{"compound": "C13H15CuN3O5", "space_group": "No. 7", "method": "r2SCAN+rVV10", "bulk modulus [GPa]": 16}
{"compound": "UDyN2", "space_group": "No. 166", "method": "r2SCAN meta-GGA", "bulk modulus [GPa]": 181}
{"compound": "Sn2YNaO6", "space_group": "No. 123", "method": "SevenNet-l3i5+D3(BJ) (machine-learned potential)", "bulk modulus [GPa]": 160}
{"compound": "InAgRhMg", "space_group": "No. 216", "method": "r2SCAN meta-GGA", "bulk modulus [GPa]": 116}
{"compound": "Cu2Pd9Mn", "space_group": "No. 123", "method": "r2SCAN meta-GGA", "bulk modulus [GPa]": 172}
{"compound": "CsTi6Sb8", "space_group": "P6/mmm", "method": "r2SCAN+rVV10", "bulk modulus [GPa]": 40}
{"compound": "Ti2Rh2CoCuAl2", "space_group": "P-4m2", "method": "PET-OMat-S (machine-learned potential)", "bulk modulus [GPa]": 165}
{"compound": "RhRuZrSc", "space_group": "No. 216", "method": "DFT (PBEsol)", "bulk modulus [GPa]": 176}
{"compound": "PtNiSi4", "space_group": "No. 123", "method": "r2SCAN meta-GGA", "bulk modulus [GPa]": 159}
{"compound": "Pd3CaO6", "space_group": "No. 65", "method": "r2SCAN meta-GGA", "bulk modulus [GPa]": 187}
{"compound": "zirconium dodecaboride", "space_group": "No. 225", "measured": "bulk modulus 234 GPa (from elastic constants measured at low temperature)", "method": "B3LYP", "bulk modulus [GPa]": 236}
{"compound": "CuGa2", "space_group": "Fm-3m", "method": "r2SCAN meta-GGA", "bulk modulus [GPa]": 92}
{"compound": "PdLaSiH", "space_group": "No. 187", "method": "r2SCAN meta-GGA", "bulk modulus [GPa]": 107}
{"compound": "GaFeTa4", "space_group": "No. 124", "method": "r2SCAN meta-GGA", "bulk modulus [GPa]": 201}
{"compound": "Cu4CaP2", "space_group": "No. 136", "method": "r2SCAN meta-GGA", "bulk modulus [GPa]": 115}
{"compound": "Zn4Ni4La3", "space_group": "No. 71", "method": "r2SCAN meta-GGA", "bulk modulus [GPa]": 80}